{"compound": "rock-salt LiCl", "space_group": "Fm-3m", "method": "PBEsol+SOC", "shear modulus (Hill average) [GPa]": 23.57, "Young's modulus (Hill average) [GPa]": 57.84, "elastic constant C11 [GPa]": 63.63, "elastic constant C12 [GPa]": 21.11, "elastic constant C44 [GPa]": 25.25, "lab value": "shear modulus 19.3 GPa, Young's modulus 47.97 GPa (NaCl structure, polycrystal, 298 K, Voigt-Reuss-Hill average of single-crystal constants, from single-crystal elastic constants), C11 49.3 GPa (at room temperature, on a single crystal), C12 22.6 GPa (rock salt, single crystal), C44 25 GPa (cubic, 298 K)"}
{"compound": "SnGeO4", "space_group": "I41/a", "method": "DFT-PBEsol", "shear modulus (Hill average) [GPa]": 55.82, "Young's modulus (Hill average) [GPa]": 152.6, "elastic constant C11 [GPa]": 374.3, "elastic constant C12 [GPa]": 168.7, "elastic constant C13 [GPa]": 123.2}
{"compound": "MgZnO2", "space_group": "P3m1", "system": "-1% biaxial strain in the (0001) plane", "method": "DFT-PBEsol", "shear modulus (Hill average) [GPa]": 42.12, "Young's modulus (Hill average) [GPa]": 114.7, "elastic constant C11 [GPa]": 202.3, "elastic constant C12 [GPa]": 118.8, "elastic constant C13 [GPa]": 102.9}
{"compound": "TaNbMo2 intermetallic", "space_group": "P2/m, #10", "method": "MACE-MPA-0 (machine-learned potential)", "shear modulus (Hill average) [GPa]": 78.32, "Young's modulus (Hill average) [GPa]": 212.9, "Poisson's ratio (Hill average)": 0.359, "longitudinal speed of sound in a polycrystal [km/s]": 5.570, "transverse speed of sound in a polycrystal [km/s]": 2.609, "elastic Debye temperature [K]": 341.4}
{"compound": "Sc2InAlN4", "space_group": "C2/m", "method": "PET-MAD-S 1.6 (machine-learned potential)", "shear modulus (Hill average) [GPa]": 138.0, "Young's modulus (Hill average) [GPa]": 339.1}
{"compound": "In3GaTe2Se2", "space_group": "P3m1, #156", "method": "PBE+D3(BJ)", "remark": "doubtful", "shear modulus (Hill average) [GPa]": 13.51, "Young's modulus (Hill average) [GPa]": 34.49, "elastic constant C11 [GPa]": 57.96, "elastic constant C12 [GPa]": 18.51, "elastic constant C13 [GPa]": 12.32, "elastic constant C33 [GPa]": 36.89}
{"compound": "GaSb-I", "system": "+1.5% (110) biaxial strain", "method": "DFT-PBEsol", "shear modulus (Hill average) [GPa]": 30.68, "Young's modulus (Hill average) [GPa]": 75.72, "energy relative to the unstrained cell [meV/atom]": 3.751, "mean in-plane stress, positive in tension [GPa]": 1.530, "Poisson's ratio (Hill average)": 0.234, "longitudinal speed of sound in a polycrystal [km/s]": 4.019, "lab value": "unstrained GaSb (F-43m): shear modulus 34.2 GPa (isotropic average of measured elastic constants), longitudinal speed of sound 4.3 km/s; unstrained GaSb (cubic, F-43m): Young's modulus 76 GPa (298 K); unstrained GaSb (sphalerite, F-43m): Poisson's ratio 0.3"}
{"compound": "BeZnSeTe", "space_group": "R3m", "system": "-3% biaxial strain in the (0001) plane", "method": "DFT-PBEsol", "shear modulus (Hill average) [GPa]": 35.66, "Young's modulus (Hill average) [GPa]": 92.44, "elastic constant C11 [GPa]": 132.9, "elastic constant C12 [GPa]": 52.28, "elastic constant C13 [GPa]": 41.40}
{"compound": "PtRu2Ni intermetallic", "space_group": "P-6m2, #187", "method": "PET-OMat-S (machine-learned potential)", "shear modulus (Hill average) [GPa]": 98.84, "Young's modulus (Hill average) [GPa]": 263.5, "elastic constant C11 [GPa]": 418.6, "elastic constant C12 [GPa]": 198.9, "elastic constant C13 [GPa]": 180.2, "elastic constant C33 [GPa]": 410.9}
{"compound": "3C-SiC", "space_group": "F-43m, #216", "system": "+3% uniaxial strain parallel to [111]", "method": "DFT-PBEsol", "shear modulus (Hill average) [GPa]": 181.8, "Young's modulus (Hill average) [GPa]": 418.9, "energy relative to the unstrained cell [meV/atom]": 14.66, "uniaxial stress, positive in tension [GPa]": 15.13, "Poisson's ratio (Hill average)": 0.152, "lab value": "unstrained SiC (3C (β), F-43m): Poisson's ratio 0.14; unstrained SiC (F-43m): Young's modulus 450 GPa (polycrystal, CVD, average of commercial grades); unstrained SiC (zinc blende (3C, beta), F-43m): shear modulus 192 GPa (quoted earlier experiment)"}
{"compound": "AgAlO2", "space_group": "P63/mmc", "method": "PET-OMAD-S (machine-learned potential)", "shear modulus (Hill average) [GPa]": 63.07, "Young's modulus (Hill average) [GPa]": 167.8, "elastic constant C11 [GPa]": 295.7, "elastic constant C12 [GPa]": 83.04, "elastic constant C13 [GPa]": 68.64, "elastic constant C33 [GPa]": 480.4}
{"compound": "rock-salt KCl", "space_group": "Fm-3m", "method": "DFT-PBEsol", "shear modulus (Hill average) [GPa]": 10.01, "Young's modulus (Hill average) [GPa]": 25.48, "elastic constant C11 [GPa]": 43.69, "elastic constant C12 [GPa]": 6.14, "elastic constant C44 [GPa]": 6.39, "highest zone-centre vibration of the computed cell [cm⁻¹]": 149.1, "lab value": "shear modulus 9.4 GPa (sylvite, single crystal, 298 K), Young's modulus 25 GPa (cubic, 293 K, polycrystalline average calculated from single-crystal elastic data), C11 40.69 GPa (NaCl type, single crystal, 298 K, adiabatic), C12 6.6 GPa (single crystal, 300 K, adiabatic), C44 6.2 GPa (rock-salt, single crystal, 293 K)"}
{"compound": "CaSn3Se2S2", "space_group": "P4/mmm, #123", "method": "DFT-PBEsol", "shear modulus (Hill average) [GPa]": 30.36, "Young's modulus (Hill average) [GPa]": 77.55, "highest zone-centre vibration of the computed cell [cm⁻¹]": 203.4}
{"compound": "TiWAl2", "space_group": "P4/mmm", "method": "PET-MAD-S 1.6 (machine-learned potential)", "shear modulus (Hill average) [GPa]": 68.59, "Young's modulus (Hill average) [GPa]": 178.1, "elastic constant C11 [GPa]": 293.2, "elastic constant C12 [GPa]": 51.26, "elastic constant C13 [GPa]": 108.2, "elastic constant C33 [GPa]": 205.4}
{"compound": "Al5GaAs4Sb2", "space_group": "P1", "method": "PET-OMat-S+D3(BJ) (machine-learned potential)", "shear modulus (Hill average) [GPa]": 35.55, "Young's modulus (Hill average) [GPa]": 90.28, "highest zone-centre vibration of the computed cell [cm⁻¹]": 358.4, "energy of mixing from Ga3As2Sb and Al3As2Sb in the Imm2 structure [meV/atom]": 2.776}
{"compound": "In3Al2N4Sb", "space_group": "Cm, #8", "method": "PET-OMAD-S (machine-learned potential)", "shear modulus (Hill average) [GPa]": 48.47, "Young's modulus (Hill average) [GPa]": 127.3, "Poisson's ratio (Hill average)": 0.314, "longitudinal speed of sound in a polycrystal [km/s]": 5.469, "transverse speed of sound in a polycrystal [km/s]": 2.850, "elastic Debye temperature [K]": 376.5}